When AuTaS3 [Pnma] is calculated with r2SCAN shifted to the HSE06 gap, the calculated absorption edge offset above Eg is 0.01 eV, the optical absorption edge at 10 μm⁻¹ (direct transitions only) is 1.50 eV, the direct optical absorption coefficient α at λ = 589 nm is 12 per μm and the ideal solar cell efficiency for a 0.5 μm thick absorber with direct absorption only is 30.5 %.

We ran HSE06+D3 on C₆Cl₂N₄S₂ [P2₁/c, no. 14] and found that its calculated energy gap is 1.94 eV.

When RbCuAlF₆ [P312, no. 149] is calculated with r2SCAN meta-GGA, the near-EF spin polarization is -100 % and the largest atomic spin magnetic moment is 0.776 Bohr magnetons.

When Zr₃PbC [Cmcm, no. 63] is calculated with r2SCAN meta-GGA, the atomic volume is 19.5 Å³ per atom.

We ran r2SCAN meta-GGA on BaAgF6 [R-3m] and found that its net magnetic moment μ is 0.12 μB per atom.

When YAuZn [P6₃/mmc, no. 194] is calculated with r2SCAN meta-GGA, the calculated fundamental gap including spin–orbit effects is 0.00 eV.

When Ag2CuTeSe4 [I-4] is calculated with r2SCAN+rVV10, the atomic volume is 25.9 Å³ per atom.

We ran r2SCAN+rVV10 on KMgPdCl₆ [C2, no. 5] and found that its splitting between the top valence band and the next same-spin band is 0.89 eV.

We ran r2SCAN meta-GGA on YPtGe [Pnma] and found that its net magnetic moment μ is 0.00 μB per atom.

We ran r2SCAN meta-GGA on Zr3Ni6Zn2 [Im-3m] and found that its CIE 1976 lightness is 84, its CIE 1976 a* coordinate is 0.00, its b* value is 4 and its CIELAB chroma C* is 4.

When Ca₃SnTe₄ [I4̄2m, no. 121] is calculated with HSE06 hybrid DFT, the calculated minimum direct band gap is 2.187 eV and the directional harmonic mean hole mass ⟨1/mh*⟩⁻¹ is 0.995 m_e.

We ran r2SCAN meta-GGA on Sr₂Au₃Al [Pmm2, no. 25] (remark: metallic, and in good metals electrons carry most of the heat) and found that its Pugh ratio (K/G) is 2.98, its longitudinal speed of sound is 3.05 km s⁻¹, its transverse sound velocity is 1.47 km s⁻¹, its average elastic wave velocity vm is 1.65 km s⁻¹, its Debye characteristic temperature is 167 K and its minimal lattice thermal conductivity (k_min) is 0.38 W/mK.

We ran r2SCAN with HSE06 band edges on N on Se's site in Ta2Pt3Se8 [Pbam] (site 4g at 0.03 0.84 0, in the growth that favours it most) and found that its formation energy in the +1 charge state with the Fermi level at the valence band maximum is 2.63 eV and its formation energy in the -1 charge state with the Fermi level at the valence band maximum is 3.09 eV.

When Sc₃Zr [P2₁/m, no. 11] is calculated with r2SCAN meta-GGA, the smallest zirconium–zirconium separation d_min is 3.10 Å, the closest Sc–Zr contact distance is 3.14 Å and the smallest scandium–scandium separation d_min is 3.16 Å.

When a NdZn (110)/Cu (110) stack, lattice match 2 is calculated with r2SCAN+rVV10, the work of interfacial separation is 2.96 J/m2, the shortest interatomic distance across the interface is 2.50 Å and the Φ(NdZn) − Φ(Cu) is -1.06 eV.

We ran r2SCAN with HSE06 band edges on a Ba-for-Cs substitution in CsScMo₂O₈ [P3̄m1, no. 164] (at the chemical potential limit most favorable to the defect) (remark: further charges may be stable) and found that its formation energy in the +1 charge state with the Fermi level at the valence band maximum is -2.68 eV and its formation energy in the 0 charge state with the Fermi level at the valence band maximum is 1.21 eV.

We ran r2SCAN meta-GGA on SrSi on Si(001), with segregated F and found that its interface energy is -0.77 J/m2.

When a Si/Si₁₋ₓGeₓ (x = 0.65625) heterostructure, pseudomorphic on Si₀.₅Ge₀.₅(001) is calculated with HSE06+SOC, the ΔEc (Si₀.₃₄₃₇₅Ge₀.₆₅₆₂₅ relative to Si) is 0.548 eV, the ΔEv (Si relative to Si₀.₃₄₃₇₅Ge₀.₆₅₆₂₅) is -0.430 eV, the calculated band gap of Si is 0.793 eV and the calculated band gap of Si₀.₃₄₃₇₅Ge₀.₆₅₆₂₅ is 0.911 eV.

When C₁₂H₁₁N₅O [P2₁, no. 4] is calculated with r2SCAN+rVV10, the average QTAIM atomic volume of C is 9.4 Å³, the average QTAIM atomic volume of H is 5.8 Å³, the average QTAIM atomic volume of O is 12.9 Å³ and the average QTAIM atomic volume of N is 16.4 Å³.

When Sr₂MgSb₂ [Cmc2₁, no. 36] (-1.6% [001] uniaxial strain) is calculated with r2SCAN meta-GGA, the atomic volume is 34.0 Å³ per atom.

We ran r2SCAN+rVV10 with HSE06 band edges on Pt (111) on top of CdO (100) (remark: this method failed a lab check: a barrier's change between two metals on one substrate) and found that its Schottky barrier height for electrons is -0.627 eV and its Schottky barrier height for holes is 1.50 eV.

When Sr₄MnSn₃O₁₂ [Im3̄m, no. 229] is calculated with r2SCAN+U, the average QTAIM atomic volume of Sr is 16.2 Å³, the average QTAIM atomic volume of Mn is 6.7 Å³, the average QTAIM atomic volume of Sn is 9.0 Å³ and the average QTAIM atomic volume of O is 13.1 Å³.

We ran r2SCAN+rVV10 on Y₂PtP₂S [C2/m, no. 12] and found that its net magnetic moment μ is 0.00 μB per atom.

We ran r2SCAN meta-GGA on NiRh5Pt4 [P4/mmm] and found that its elastic shear modulus is 113 GPa, its E is 296 GPa, its ν is 0.31, its crystal density is 15.9 g/cm^3, its inverse volume compressibility is 256 GPa and its universal anisotropy factor AU is 0.32.

When YAuO₂ [R3̄m, no. 166] is calculated with HSE06+BSE, the spectral reflectance at 589 nm is 19.44 % and the RI at 589 nm is 2.577.

We ran HSE06+SOC on Ba₂YGaTe₅ [Cmc2₁, no. 36] and found that its intrinsic Seebeck coefficient at 600 K with DOS scattering is -505 uV/K and its intrinsic Seebeck coefficient at 900 K with DOS scattering is -382 uV/K.

When Ta₂Nb₃Mo₃ [Immm, no. 71] is calculated with r2SCAN meta-GGA (remark: metallic, and in good metals electrons carry most of the heat), the Pugh ratio (K/G) is 3.22, the longitudinal speed of sound is 5.17 km s⁻¹, the transverse sound velocity is 2.42 km s⁻¹, the average elastic wave velocity vm is 2.73 km s⁻¹, the Debye characteristic temperature is 316 K and the minimal lattice thermal conductivity (k_min) is 0.84 W/mK.

When Ca₂CuAu₂ [Immm, no. 71] is calculated with r2SCAN meta-GGA, the C_abs/V of a small sphere in water (400–700 nm) is 35 μm²/μm³ and the C_abs/V of a small sphere in water (700–1350 nm) is 5.9 μm²/μm³.

We ran r2SCAN meta-GGA on K₂LiTa₆O₁₂(PO₄)₃ [P1, no. 1] and found that its closest P–O contact distance is 1.53 Å, its closest Ta–O contact distance is 1.86 Å, its closest Li–O contact distance is 2.01 Å and its closest K–O contact distance is 2.87 Å.

In the lab, Ba3Lu4O9 (R3) shows a volume of 16.24 Å³/atom (diffraction). We ran DFT (PBEsol) on Ba₃Lu₄O₉ [R3, no. 146] and found that its atomic volume is 15.9 Å³ per atom.

We ran HSE06 hybrid DFT on an In-for-Cd substitution in CdGa₄As₄S [R3m, no. 160] and found that its donor level (1+/0) above Ev is 1.24 eV and its donor level (1+/0) below Ec is 0.00 eV.

We ran r2SCAN meta-GGA on Co23B6 [Fm-3m] and found that its largest site-resolved magnetic moment is 2.23 Bohr magnetons, its magnetization is 1.44 T, its absolute value of the spin polarization at EF is 54 % and its lowest energy among non-FM spin configurations, referenced to FM is 23 meV per magnetic atom.